{"formula": "wurtzite-kesterite ZnAg2SiS4", "xc": "B3PW91", "calculated minimum vertical band gap [eV]": 3.378, "measured": "optical gap = 3.28 eV (at an unstated temperature, by diffuse reflectance spectroscopy)"}
{"formula": "monoclinic ZrCu2Te3", "sg": "#11", "xc": "HSE06+D3(BJ)", "calculated minimum vertical band gap [eV]": 0.542}
{"formula": "fluorite calcium fluoride", "case": "-1.5% biaxial strain parallel to (110)", "xc": "SCAN+rVV10", "calculated minimum vertical band gap [eV]": 8.194, "measured": "unstrained CaF2 (Fm-3m): smallest direct gap = 12.1 eV (far-UV reflectance)"}
{"formula": "Lu2Si2Se7", "sg": "C2/m", "xc": "HSE06 hybrid DFT", "calculated minimum vertical band gap [eV]": 1.980, "hole conductivity effective mass (directional harmonic mean) [m₀]": 0.527}
{"formula": "tetragonal TiInAuCu2Se4", "sg": "#111", "xc": "HSE06 hybrid DFT", "calculated minimum vertical band gap [eV]": 2.162, "hole conductivity effective mass (directional harmonic mean) [m₀]": 0.770}
{"formula": "Sn3HfO8", "sg": "P-4m2", "case": "at 2.5 GPa", "xc": "HSE06 hybrid DFT", "calculated minimum vertical band gap [eV]": 4.410}
{"formula": "monoclinic Ni2PtPdHf4Si4", "sg": "#6", "xc": "HSE03", "calculated minimum vertical band gap [eV]": 0.853}
{"formula": "triclinic Pt2SnZrSe8", "sg": "#1", "case": "-1% biaxial strain parallel to (001)", "xc": "HSE06 hybrid DFT", "calculated minimum vertical band gap [eV]": 1.436}
{"formula": "trigonal WInAlO6", "sg": "#149", "case": "-2% biaxial strain parallel to (10-10)", "xc": "PBE0", "calculated minimum vertical band gap [eV]": 4.790}
{"formula": "monoclinic LuSbO4", "sg": "#14", "xc": "B1WC", "calculated minimum vertical band gap [eV]": 3.607}
{"formula": "Mg4SiGe3N8", "sg": "P-4", "xc": "HSE06 hybrid DFT", "calculated minimum vertical band gap [eV]": 4.491}
{"formula": "rhombohedral CaSrS2", "sg": "#166", "xc": "HSE06 hybrid DFT", "calculated minimum vertical band gap [eV]": 4.111}
{"formula": "tetragonal thallium indium diselenide", "sg": "#140", "xc": "DFT-LDA", "calculated minimum vertical band gap [eV]": 0.361, "measured": "smallest direct gap = 1.36 eV (TlSe type, single crystal, forbidden direct transition, extrapolated to zero pressure, optical absorption)"}
{"formula": "cubic silicon tetrachloride (SiCl4)", "sg": "#217", "case": "2 GPa", "xc": "GW (G0W0@HSE06)", "calculated minimum vertical band gap [eV]": 9.734}
{"formula": "monoclinic zinc tungstate", "case": "uniaxial [010] strain of -2%", "xc": "HSE06 hybrid DFT", "calculated minimum vertical band gap [eV]": 4.579, "strain energy [meV per atom]": 1.961, "σ (uniaxial, tension positive) [GPa]": -2.916}
{"formula": "monoclinic pentalithium gallate (Li5GaO4)", "sg": "#10", "xc": "GW (G0W0@r²SCAN)", "calculated minimum vertical band gap [eV]": 6.544}
{"formula": "trigonal Pb3SeTe2", "sg": "#164", "xc": "WC", "calculated minimum vertical band gap [eV]": 0.586}
{"formula": "Pb3ZnSSe3", "sg": "Amm2", "case": "at 1.5 GPa", "xc": "HSE06 hybrid DFT", "calculated minimum vertical band gap [eV]": 0.752}
{"formula": "tetragonal magnesium oxide (MgO)", "sg": "#136", "xc": "evGW0@r²SCAN", "calculated minimum vertical band gap [eV]": 6.229, "measured": "MgO (Fm-3m): band gap = 7.6 eV"}
{"formula": "orthorhombic scandium oxide (Sc2O3)", "sg": "#60", "case": "at the lattice parameters of In2O3", "xc": "r2SCAN meta-GGA", "calculated minimum vertical band gap [eV]": 4.019, "measured": "unstrained Sc2O3 (cubic, Ia-3): band gap = 6.0 eV"}
{"formula": "monoclinic Au3Rb2KCs3I3", "sg": "#8", "xc": "CAM-B3LYP", "calculated minimum vertical band gap [eV]": 6.076}
{"formula": "trigonal Al3InN4", "sg": "#156", "xc": "evGW0@PBEsol", "calculated minimum vertical band gap [eV]": 2.796}
{"formula": "Bi2Ti4O11", "sg": "C2/m", "xc": "HSE06 hybrid DFT", "calculated minimum vertical band gap [eV]": 4.034}
{"formula": "monoclinic SiGe5", "sg": "#11", "xc": "HSE06 hybrid DFT", "calculated minimum vertical band gap [eV]": 1.168}